Compound & Symmetry & System & Functional & Theoretical band gap [eV] & experiment \\
\hline
(11$\bar{2}$0)-oriented Al$_4$InAsSb$_4$ surface & R3m & t$_{film}$ = 6.5 Å & MS1 & 0.37 & - \\
CaC2-type SrC$_2$ & - & +1% (100) biaxial strain & PBE0 & 3.64 & - \\
Ag2GeS2Se & Cmc21 & - & HSE12s & 1.65 & - \\
ZnAl2O4 spinel & Fd-3m & - & G0W0 with spin-orbit coupling & 7.20 & - \\
Na$_2$H$_4$Te$_2$O$_7$ & P$\bar{1}$ & - & HSE06 & 5.02 & - \\
chalcopyrite AlCuS$_2$ & - & uniaxial ε_[001] = +3%, ε$_⊥$ = 0 & PBEsol+D3(BJ)+U & 2.52 & unstrained AlCuS2 (I-42d): band gap 3.49 eV (300 K, optical) \\
MoV$_2$O$_8$ & C2/m & - & HSE06 & 0.83 & - \\
SnAuSb & C2 & - & HSE06 & 0.00 & - \\
BeSiSb2 & Aem2 & - & r2SCANh & 0.75 & - \\
(110)-oriented GaZnPdRh surface & F$\bar{4}$3m & t$_{film}$ = 12.7 Å & HSE06 & 0.00 & - \\
Ru$_2$MoNb$_3$ & P4/mmm & - & PBEsol & 0.00 & - \\
Mg2ZnS3 & Cc & - & HSE06 & 4.12 & - \\
K$_4$U$_3$O$_{16}$As$_2$ & P2$_1$/c & - & HSE06 & 4.00 & - \\
Sc$_2$Sr$_2$BaO$_6$ & I4/mmm & - & HSE06 & 3.36 & - \\
cubic double perovskite CdWSr$_2$O$_6$ & Fm$\bar{3}$m & - & M06-HF & 11.01 & - \\
Ti$_6$CN$_3$ & P2$_1$/m & - & r2SCAN & 0.00 & - \\